At the PET-OMat-S (machine-learned potential) level, AlMn2B2 MAB phase (under uniaxial strain of -2% in the [100] direction) shows a cell volume per atom of 9 Å³/atom. In the lab, unstrained AlMn2B2 (Cmmm) shows a volume of 9.35 Å³/atom (diffraction).
At the r²SCAN level, WPt5 in P-62m shows a cell volume per atom of 15 Å³/atom.
At the r²SCAN level, La8Ir24GaAl15 intermetallic in No. 35 shows a cell volume per atom of 18 Å³/atom.
At the r²SCAN level, the aluminum tantalum oxide AlTaO4 in No. 65 shows a cell volume per atom of 10 Å³/atom. As measured, AlTaO4 (C2/m) has a volume of 11.73 Å³/atom (diffraction).